Experimentally, EuPO4 (P21/c) has b = 6.864 Å (powder X-ray diffraction, on the paper's own axes). Within HSEsol, EuPO4 (P21/c) is found to have a unit-cell parameter a of 6.296 Å, a unit-cell edge length b of 6.831 Å, a lattice parameter c of 7.960 Å and a beta of 126.18 deg.

ScNiPtZn (F-43m, #216) was studied in DFT-r2SCAN, where its real part of the relative permittivity at 633 nm equals -4.9 and its ε<sub>2</sub> at 633 nm equals 13.

Within r2SCAN+rVV10, MoReS<sub>4</sub> (P-3m1, #164) is found to have a density of states within about 0.4 eV of the Fermi energy of 0.522 states/eV per atom.

Within DFT-HSE06, a disordered solid solution of Ge<sub>0.867</sub>Mg<sub>0.133</sub>Te (R3m, #160) is found to have a calculated band gap with SOC of 1.00 eV, a calculated direct gap E<sub>g</sub>^dir of 1.23 eV and a calculated bowing parameter b of the energy gap of 0.96 eV.

Within DFT-r2SCAN, Y3Ir9Sn3Si2 (P-62m) is found to have an ε<sub>2</sub>^inter(0.5 eV) of 85, an ε<sub>2</sub>^inter(0.75 eV) of 50, an ε<sub>2</sub>^inter(1 eV) of 34, an ε<sub>2</sub>^inter(1.25 eV) of 24, an ε<sub>2</sub>^inter(1.5 eV) of 21 and an ε<sub>2</sub>^inter(2 eV) of 16.

Within r2SCAN+rVV10, P63/mmc Ti3SiC2(0001) on Cmcm BaPdS2(110) is found to have a minimum interfacial distance of 2.35 Å and a potential step due to the interface dipole of 1.81 eV.

The (0001) surface of MoNiP2 (P63/mmc) (ending in Ni over P) was studied in DFT-r2SCAN, where its work function Φ equals 4.73 eV.

Within DFT-r2SCAN, LaPdSi<sub>3</sub> (P2/m, #10) is found to have an average QTAIM atomic volume of La of 21.0 Å3, an average QTAIM atomic volume of Pd of 20.3 Å3 and an average QTAIM atomic volume of Si of 18.5 Å3.

Within DFT-r2SCAN, CaAg2Sn2 (C2/m) is found to have a real part of the relative permittivity at 633 nm of 1.1 and an ε<sub>2</sub> at 633 nm of 12.

Within r2SCAN+rVV10, CdPaBr<sub>6</sub> (C2/m, #12) is found to have a total magnetic moment per atom of 0.12 μB/atom.

Cu<sub>3</sub>(PF<sub>6</sub>)F<sub>6</sub> (Im-3m, #229) was studied in DFT-r2SCAN, where its modulus of rigidity equals 30.5 GPa, its Young's modulus (Y) equals 81.9 GPa, its lateral contraction ratio ν equals 0.34, its D<sub>calc</sub> equals 3.52 g/cc, its bulk modulus −V(∂P/∂V) equals 88.0 GPa and its elastic anisotropy index Aᵁ equals 2.3.

An Al dopant on a Zr site neighboring a Si dopant on a Zr site in baddeleyite (zirconia) was studied in PBE0 (remark: the host may rearrange around Al_Zr–Si_Zr(+1)), where its pairing energy ((Al<sub>Zr</sub>-Si<sub>Zr</sub>)<sup>+</sup> from Al<sub>Zr</sub><sup>0</sup> + Si<sub>Zr</sub><sup>+</sup>, energy released on pairing) equals 0.88 eV.

CaLaAuZn (F-43m, #216) was studied in MACE-MPA-0 (machine-learned potential), where its lowest optical phonon frequency at Γ (imaginary shown as negative) equals 49.36 cm⁻¹.

Within r2SCAN+rVV10, the 121Sb Mössbauer parameters of BiSbTe<sub>3</sub> (P2/m, #10) is found to have an isomer shift (IS) at the Sb site relative to InSb of -6.14 mm/s, a signed quadrupole coupling constant (QCC) of Sb of 0.15 mm/s, a zz component of the Sb electric-field-gradient tensor in its principal axis system of -0.33 ×10²¹ V/m² and a quadrupole asymmetry parameter for antimony of 0.10.

C<sub>13</sub>H<sub>13</sub>ClN<sub>2</sub>OS (P-1, #2) was studied in r2SCAN+rVV10, where its ΔE<sub>hull</sub> equals 219 meV atom⁻¹, its E<sub>coh</sub> per atom equals 4.88 eV atom⁻¹ and its D<sub>calc</sub> equals 1.43 g/cc.

Within DFT-HSE06, AgNi<sub>4</sub>Sn (F-43m, #216) (on the lattice of AgCu4Sn) is found to have a lowest optical phonon frequency at Γ (imaginary shown as negative) of 73.21 cm⁻¹.

Within DFT-r2SCAN, lanthanum hafnium oxynitride (LaHfO<sub>2</sub>N) (I2<sub>1</sub>2<sub>1</sub>2<sub>1</sub>, #24) (remark: without LO-TO splitting) is found to have a highest phonon wavenumber at q = 0 (without LO–TO splitting) of 839 cm⁻¹.

CdBeTe<sub>2</sub> (I-42d, #122) was studied in DFT-r2SCAN, where its κ<sub>lat</sub> along the a axis at 300 K from the phonon Boltzmann equation in r2SCAN equals 6.74 W/mK, its κ<sub>lat</sub>,b (300 K, BTE, r2SCAN) equals 6.74 W/mK, its phonon thermal conductivity along the c axis at 300 K from r2SCAN Boltzmann transport calculations equals 5.84 W/mK, its phonon MFP at 50% of cumulative κ<sub>L</sub> at 300 K from the Boltzmann transport equation with r2SCAN equals 154.2 nm, its isotopically pure average lattice thermal conductivity at 300 K (r2SCAN, BTE) equals 6.62 W/mK and its r2SCAN BTE 4ph share of heat-carrying phonon scattering at T = 300 K equals 12.0 %.

Within DFT-r2SCAN, HfTiN (C2/m, #12) is found to have a NN Ti–N separation of 2.10 Å and a NN Hf–N separation of 2.22 Å.

Tl5Cu14Se10 (C2/m) was studied in DFT-r2SCAN, where its ε<sub>2</sub>^inter(3 eV) equals 9.8 and its ε<sub>2</sub>^inter(5 eV) equals 8.4.

An O dopant on an As site in ordered AlSb<sub>0.5</sub>As<sub>0.5</sub> (I-42d, #122) (in the growth that favours it most) was studied in r2SCAN+rVV10 with HSE06 band edges (remark: further charges may be stable), where its E<sub>f</sub>(q = +1, E<sub>F</sub> = E<sub>VBM</sub>) equals 2.08 eV, its E<sub>f</sub>(q = 0, E<sub>F</sub> = E<sub>VBM</sub>) equals 3.03 eV and its E<sub>f</sub>(q = -1, E<sub>F</sub> = E<sub>VBM</sub>) equals 3.88 eV.

KCaCrBr<sub>6</sub> (P-31c, #163) was studied in r2SCAN+U+rVV10, where its basal-plane hole effective mass equals 9.5 m0 and its c-axis hole mass m<sub>h</sub>,c equals 9.3 m0.

Within DFT-r2SCAN, a neutral O vacancy in Hf3NbO (Pm-3m) (O-rich) is found to have an unrelaxed defect formation energy of 6.10 eV and a change in net magnetisation of 0.0 Bohr magnetons.

SrYSn6 (P4/mmm) was studied in PBEsol + spin-orbit coupling, where its (1/ρ)(dρ/dT) at 300 K equals 0.34 % per K, its specific electrical resistance at 77 K equals 5.6 micro-ohm cm, its ρ<sub>wire</sub> (8 nm, 300 K, best of three axes) equals 41 micro-ohm cm, its current-weighted electron mean free path at 300 K equals 5.4 nm, its Drude scattering time τ at 300 K equals 5.6 fs and its κ<sub>e</sub> (Wiedemann–Franz, 300 K) equals 29 W/mK.